Li7VN4 (P-43m) by r2SCAN meta-GGA => E_form -0.87 eV atom⁻¹
B2 rhodium aluminide (Pm3̄m) by r2SCAN meta-GGA => E_form -1.17 eV atom⁻¹; vs measured: formation enthalpy = -212.7 kJ/mol (powder, direct synthesis calorimetry)
IrCuAl2 (Fm-3m) by r2SCAN meta-GGA => E_form -0.64 eV atom⁻¹
ThS (Fm-3m) by vdW-DF2 => E_form -1.82 eV atom⁻¹; vs measured: formation enthalpy = -399.6 kJ/mol (298 K)
CsVOCl4 (C2) by mBEEF => E_form -1.84 eV atom⁻¹
Fe₁₄MnSi (Cmmm) by DFT (PBEsol) => E_form -0.07 eV atom⁻¹
CoNbHfSi₂ (C2/m) by HSE06 hybrid DFT => E_form -0.72 eV atom⁻¹
AlBiF₆ (R3̄) by SevenNet-0 (machine-learned potential) => E_form -2.95 eV atom⁻¹